First-principles data

When ReSc3C4 in Immm, #71 is calculated with r²SCAN+rVV10, the calculated band gap is 0.0 eV.
When H5O2F in P21212, #18 is calculated with r²SCAN+rVV10, the volume is 7 Å³ per atom.
We ran AM05 on Al in Fm-3m and found that its elastic Debye temperature is 487.4 K. In experiments on it, the Debye temperature is 390 K (fcc, calorimetric, approximate).
We ran r²SCAN+rVV10 on CdHg2F6 in I4/mmm, #139 and found that its density is 8.49 g/cm³, its energy above competing phases is 2 meV/atom and its cohesive energy is 2.85 eV/atom.
When K2CN2 in I4/mmm, #139 is calculated with r²SCAN+rVV10, the density is 2.20 g/cm³, the energy above competing phases is 15 meV/atom and the cohesive energy is 4.45 eV/atom.
We ran PBE on half-Heusler CoTiSb in F-43m, #216 (-1.2% equibiaxial strain in (111)) and found that its energy relative to the unstrained cell is 4.105 meV/atom and its mean in-plane stress, positive in tension is -3.084 GPa.
We ran r2SCAN on ordered Rb1.5K0.5PdO2 in Pmm2, #25 and found that its volume is 17 Å³ per atom.
We ran PBEsol, harmonic on BaK2SiO4 in I4/mcm, #140 (element: Si) and found that its lowest optical phonon at Γ (negative if imaginary) by PBEsol is 75 cm⁻¹, its highest phonon at Γ without the LO shift by PBEsol is 844 cm⁻¹, its lowest phonon among the waves that double the cell (negative if imaginary) by PBEsol is 56 cm⁻¹, its most imaginary phonon (negative, or 0 if there is none) by PBEsol is 0 cm⁻¹, its top of the phonon spectrum by PBEsol is 900 cm⁻¹ and its mean phonon frequency by PBEsol is 319 cm⁻¹.
When PtIrEu in Imma, #74 is calculated with r²SCAN+U, the energy of the trivalent state above the divalent one is 0.32 eV per ion and the shrinkage in volume from the divalent to the trivalent state is 2.6 %.
When L12 Rh3Ta is calculated with PBEsol, the density is 14.29 g/cm³, the mean distance to the nearest neighbour is 2.720 Å, the lattice constant a is 3.846 Å and the mean distance from the Rh site to its 12 nearest neighbours is 2.720 Å. When it is measured, a = 3.86 Å (L1_2).
When ZnCdMgTe3 in P3m1, #156 is calculated with PBEsol, the electron effective mass is 0.09 electron masses.
We ran PBEsol on AlTi2C MAX phase in P63/mmc, #194 (-0.75% equibiaxial strain in (0001)) and found that its phonon-limited resistivity at 300 K is 11 μΩ cm. Experimentally, unstrained AlTi2C (P63/mmc) has a resistivity of 40 μΩ cm (ceramic).
When ZrYSb in I4/mmm, #139 is calculated with r²SCAN+rVV10, the density is 6.65 g/cm³, the cohesive energy is 5.33 eV/atom and the states at Fermi level is 0.93 per eV per atom.
When sudburyite (PdSb) is calculated with PBEsol, the phonon-limited resistivity at 300 K is 14 μΩ cm.
When four-coordinate vacancy with Nb and Sc neighbors in HfO2 (Δμ(O) = −4 eV) is calculated with VASP (PBEsol, Makov-Payne), the depth of the first electron is 1.90 eV, the relaxation energy of the first electron is 0.973 eV and the correlation energy U is 0.361 eV.
When YLuP2O8 in I-4m2 is calculated with PET-OMAD-S (machine-learned potential), the volume is 12 Å³ per atom.
When YGaN2 in P-4m2 is calculated with PBEsol, the elastic constant C13 is 118.9 GPa, the elastic constant C33 is 171.4 GPa, the elastic constant C44 is 26.46 GPa, the Poisson's ratio (Hill average) is 0.390, the longitudinal speed of sound in a polycrystal is 5.795 km/s and the transverse speed of sound in a polycrystal is 2.464 km/s.
We ran r2SCAN on In2Pd(010) in I4/mmm, #139 (9.1 Å thick film) and found that its mean distance to the nearest neighbour is 2.819 Å, its distance between the film's outermost nuclei is 7.517 Å and its shortest distance between two atoms is 2.728 Å.
We ran PBE on Al2InP2Sb in I-4m2, #119 and found that its volume is 26 Å³ per atom.
When wurtzite Si0.5Ge0.5 (-2.4% equibiaxial strain in (0001)) is calculated with HSE06@PBE, the calculated smallest direct gap is 1.540 eV.
We ran MACE-MPA-0 (machine-learned potential) on B4P3N in Cm and found that its shear modulus (Hill average) is 93.38 GPa, its Young's modulus (Hill average) is 236.4 GPa, its highest zone-centre vibration of the computed cell is 567.7 cm⁻¹, its energy of mixing from BN and BP in the P63mc structure is 351.3 meV/atom, its Poisson's ratio (Hill average) is 0.266 and its Vickers hardness (empirical estimate) is 14.10 GPa.
We ran PBEsol on ordered Mg0.5Zn0.5S0.5Se0.5 in P3m1, #156 (pressure: 1.5 GPa) and found that its lowest optical phonon at the zone centre (negative if imaginary) is 52.12 cm⁻¹, its mean lattice thermal conductivity at 300 K is 10.40 W/(m K), its lattice thermal conductivity across the c axis at 300 K is 10.90 W/(m K), its lattice thermal conductivity along the c axis at 300 K is 9.400 W/(m K) and its mean lattice thermal conductivity at 300 K with a single isotope of each element is 10.99 W/(m K).
When CuScO2 doped to 10^16.6 cm⁻³ with magnesium, grown at 450 °C in 10^−1 bar of hydrogen with anion and copper shares of 1 and 1 respectively, and subsequently annealed at 450 °C is calculated with our DFT code (r²SCAN) (remark: hydrogen from H2 or its compound with the anion, whichever gives it the lower chemical potential), the acceptor level is 0.256 eV.
When rutile-type SiO2 is calculated with BKS (force field), the volume is 8 Å³ per atom. In experiments on it, the volume is 7.77 Å³/atom (diffraction).